2H-CuGaO₂ (P6₃/mmc), conduction electrons; HSE06+SOC; thermopower at room temperature for a doping level of 1e+18 cm⁻³: -397 uV/K; thermopower at room temperature for a doping level of 1e+19 cm⁻³: -205 uV/K; thermopower at room temperature for a doping level of 1e+20 cm⁻³: -63 uV/K
SrMn₅Cl₁₂ (strontium manganese chloride) (C2/m); r2SCAN+U+rVV10; saturation magnetization: 0.13 T
BaAg2Zn5 (Immm); r2SCAN; resistivity × MFP, worst axis: 18.7 ×10⁻¹⁶ Ω m²
orthorhombic SrNbO₃; r2SCAN; ε2 at 0.5 eV excluding the intraband (Drude) term: 1.2; ε2 at 0.75 eV excluding the intraband (Drude) term: 0.36; ε2 at 1 eV excluding the intraband (Drude) term: 0.20; ε2 at 1.25 eV excluding the intraband (Drude) term: 0.16; ε2 at 1.5 eV excluding the intraband (Drude) term: 0.13; ε2 at 2 eV excluding the intraband (Drude) term: 0.10
NbFeSb (niobium iron antimonide) (F4̄3m); r2SCAN; 4d orbital population per Nb atom (occupied states): 4.3; Nb 4d-band center vs. VBM (occupied states): -2.20 eV; 3d orbital population per Fe atom (occupied states): 7.1; Fe 3d-band center vs. VBM (occupied states): -1.32 eV; 5s orbital population per Sb atom (occupied states): 1.4; Sb 5s-band center vs. VBM (occupied states): -10.24 eV
La3OsCl3 (P21/m); r2SCAN+rVV10; 3p orbital population per Cl atom (occupied states): 5.4; occupied Cl 3p band centre relative to EF: -6.02 eV
beta1-K₂ThF₆; r2SCAN; ω_max: 458 1/cm; first moment of the normalized phonon density of states: 217 1/cm; Debye temperature θD from the average phonon frequency: 416 K; width of the largest phonon bandgap: 0 1/cm; ZPVE: 40.3 meV/atom; mass-specific isochoric heat capacity at 298 K: 0.476 J g⁻¹ K⁻¹
BaHgSe2 (Pmc21), La on Ba's site, site 2a at 0 0.1 0; DD-RSH-CAM (remark: further charges may be stable); (+/0) charge transition level above the VBM: 1.88 eV; donor ionization energy (+/0): 0.02 eV
Ca₂Pt₄Zn₃Ge (calcium platinum zinc germanide) (P4̄m2); r2SCAN; resistivity × MFP, worst axis: 28.0 ×10⁻¹⁶ Ω m²
Li₃TeF (Pm3̄m); PBEsol; atomic volume: 14 Å³ per atom
Y6BiO12 (R-3); PBEsol; lowest ω_opt(Γ) (< 0 if imaginary): 124.9 1/cm
LuScSe₂O₆F₂ (Pm); SevenNet-l3i5 (machine-learned potential); highest phonon frequency at q = 0 for the cell used in the calculation: 836.2 1/cm
LaCo₂Ga₂B (lanthanum cobalt gallium boride) (P4/mmm), [100], [001] shear strain component = +2.25%; r2SCAN; lowest ω_opt(Γ) (< 0 if imaginary): 110.6 1/cm
Ba₄AlSb₄ (barium aluminum antimonide) (P4₂/nmc); r2SCAN+rVV10; resistivity × MFP, worst axis: 48.4 ×10⁻¹⁶ Ω m²
AlCr₃VTe₈ (aluminum chromium vanadium telluride) (R3m); r2SCAN+SOC; MAE density: 2.03 MJ/m³; E_MAE: 1.1 meV per magnetic atom; anisotropy field: 15 T; magnetic hardness parameter κ: 4.78; theoretical maximum energy product: 22 kJ/m³; spin-only saturation magnetization μ₀M_s: 0.33 T
intermetallic Y₄PdPt₃ (Pmm2); r2SCAN; atomic volume: 22 Å³ per atom
zinc-blende ZnS, V_S–V_Zn; HSE06; association energy (isolated defects minus complex) for EF = Ev + Eg/2: 2.28 eV; association energy (isolated defects minus complex) for n-type limit, EF = Ec: 0.49 eV; association energy (isolated defects minus complex) for neutral pair from neutral constituents: 3.79 eV
LaScSb₂ (lanthanum scandium antimonide) (R3̄m); r2SCAN+rVV10; bare Drude plasma energy: 2.02 eV; lowest-energy plasmon: 14.32 eV; percentage of solar radiation absorbed by an opaque slab: 58 %; fraction of daylight transmitted by a 10-nm-thick film: 33 %; hyperbolic window width: 0.00 eV; average interband contribution to Im(ε) in the 800–2500 nm range: 11
Cd3Mg2Te5 (Imm2); rev-vdW-DF2; computed minimum direct band gap: 1.107 eV [experiment: Cd0.6Mg0.4Te (alloy, F-43m): band gap = 2.35 eV (film, 5 K)]
intermetallic CaY₅Mg₄ (P4/mmm); r2SCAN; atomic volume: 30 Å³ per atom
CrSiSe₃ (R3̄); HSE06; computed direct band gap: 2.37 eV
CsZn₄P₃ (cesium zinc phosphide) (P4/mmm); r2SCAN; Cs-site Vzz: -4.81 ×10²¹ V/m²; Cs quadrupolar asymmetry parameter ηQ: 0.00; abs(CQ) for Cs: 0.399 MHz; highest NQR transition frequency for Cs: 0.085 MHz; Zn-site Vzz: -5.70 ×10²¹ V/m²; Zn quadrupolar asymmetry parameter ηQ: 0.51
intermetallic MgHfNi₂Bi₂ (I4̄2d), hole transport; HSE06+SOC; thermopower at room temperature for a doping level of 1e+18 cm⁻³: 330 uV/K; thermopower at room temperature for a doping level of 1e+19 cm⁻³: 159 uV/K; thermopower at room temperature for a doping level of 1e+20 cm⁻³: 55 uV/K
Ta3WAs4 (P-1); MACE-MPA-0 (machine-learned potential); bulk elastic modulus: 181 GPa
intermetallic Ca₄PdAu (Pmn2₁); r2SCAN; calculated density: 4.61 g/cm^3; decomposition energy (negative if stable): 20 meV/atom; energy of cohesion: 3.22 eV per atom; density of states at the Fermi level: 0.66 per eV per atom
gamma-MgH₂ (Pbcn), Mg 2p level, reference: magnesium, in space group 194; r2SCAN; binding energy relative to the valence band maximum: 48.67 eV; core-level binding energy shift: -0.83 eV; initial-state BE shift: -2.57 eV; final-state screening contribution to the chemical shift: 1.74 eV
cubic lead telluride (100) on a tetragonal tellurium dioxide (101) substrate; r2SCAN+rVV10; ideal work of separation: 0.494 J m⁻²; d_min (film–substrate): 2.50 Å; interface dipole (ID): 0.0266 eV
Ca₂NiTe₄O₁₀Cl₂ (P1̄); HSE06; computed width of the largest electronic gap close to EF: 4.456 eV; computed E_gap (HOMO-LUMO): 4.456 eV; maximum local spin moment: 1.719 Bohr magnetons
TiRuSi (titanium ruthenium silicide) (P6̄2m), in the unit cell of TiCoSi; r2SCAN+rVV10; N(E) within ~0.2 eV of EF: 0.488 states/eV per atom
intermetallic Ca₂PdCu (P2₁/m); r2SCAN; atomic volume: 23 Å³ per atom
Pd₅Si (palladium silicide) (C2/m); r2SCAN; elastic constant C44: 70.3 GPa; elastic constant C55: 33.8 GPa; elastic constant C66: 53.6 GPa; elastic constant C15: -1.3 GPa; elastic constant C25: 24.0 GPa; elastic constant C35: -2.1 GPa
Ca2Pd4Ge3Sb (P-4m2); r2SCAN; N(EF) including spin-orbit coupling: 0.44 per eV per atom